Formula, Symmetry, Case, measured, Method, Remark, Theoretical optical bandgap (Eg^opt) [eV]
Ba5(BO3)3F, Pnma, r2SCAN-optimized structure, "optical gap = 5.3 eV (orthorhombic, Sr5(BO3)3F type, single crystal, 300 K, optical absorption)", "r²SCAN with independent particles and HSE06's gap, where absorption reaches 1 per μm", -, 6.31
LiBa4Ga5Se12, P-421c, r2SCAN+rVV10 optimized structure, -, "r²SCAN+rVV10 with independent particles and HSE06's gap, where absorption reaches 1 per μm", -, 3.00
FeBr2, P-3m1, on the r2SCAN+U+rVV10 structure, -, "r²SCAN+U+rVV10 with independent particles and r²SCAN+U+rVV10's gap, where absorption reaches 1 per μm", "by direct transitions alone, 0.21 eV above the indirect gap", 2.77
Sr3Cr2O8, R-3m, structure optimized with r2SCAN+U, -, "r²SCAN+U with independent particles and HSE06's gap, where absorption reaches 1 per μm", "by direct transitions alone, 0.05 eV above the indirect gap", 2.34